First-principles data

Task: estimate the SevenNet-0 (machine-learned potential) result for Li2NbO3 (C2/m).
Answer: atomic volume 10.0 Å^3/atom

Task: estimate the r²SCAN result for Y3Mg3RhIr2 (P-62m).
Answer: atomic volume 20.5 Å^3/atom

Q: What does MACE-MPA-0 (machine-learned potential) give for MgTaRh2 (Fm-3m)?
A: The atomic volume is 15.5 Å^3/atom.

Task: estimate the PET-MAD-S 1.6+D3(BJ) (machine-learned potential) result for AlSiP (P3m1).
Answer: atomic volume 20.3 Å^3/atom

Task: estimate the r²SCAN result for BaInSn (P3m1).
Answer: atomic volume 35.6 Å^3/atom

Task: estimate the EAM (force field) result for Ta2FeCoPd4 (Cmmm) (remark: doubtful: it relaxed to a cell whose proportions differ from the given one's by over 8%).
Answer: atomic volume 14.7 Å^3/atom

Q: What does PET-OMat-S (machine-learned potential) give for Ti2Ir2Co2ZnGa (P-4m2)?
A: The atomic volume is 13.5 Å^3/atom.

Task: estimate the r²SCAN result for Y3Sc2In3 (Immm).
Answer: atomic volume 26.2 Å^3/atom

Task: estimate the r2SCAN+D3(BJ) result for AsS2 (P42nm).
Answer: atomic volume 28.4 Å^3/atom

Task: estimate the r2SCAN+U result for CuSbAsO6 (C2/c).
Answer: atomic volume 10.8 Å^3/atom

Experiment gives Yb(H2PO2)3 (C2/m) a volume of 12.82 Å³/atom (293 K, diffraction).
Q: What does r2SCAN+rVV10 give for Yb(H2PO2)3 (C2/m)?
A: The atomic volume is 12.1 Å^3/atom.

Task: estimate the r²SCAN result for VPd5 (Amm2).
Answer: atomic volume 14.7 Å^3/atom

Experimentally, BaGd2PdO5 (P4/mbm) has a volume of 14.25 Å³/atom (diffraction).
Q: What does r²SCAN give for BaGd2PdO5 (P4/mbm)?
A: The atomic volume is 14.3 Å^3/atom.

In the lab, PdZn (P4/mmm) shows a volume of 14.06 Å³/atom (diffraction).
Q: What does r²SCAN give for PdZn (C2/m)?
A: The atomic volume is 14.1 Å^3/atom.

Task: estimate the r²SCAN result for Ni12AlAgCu2 (P-1) (+3% biaxial strain in the (010) plane).
Answer: atomic volume 11.4 Å^3/atom

Q: What does r²SCAN give for YSnGe (Cmcm)?
A: The atomic volume is 23.9 Å^3/atom.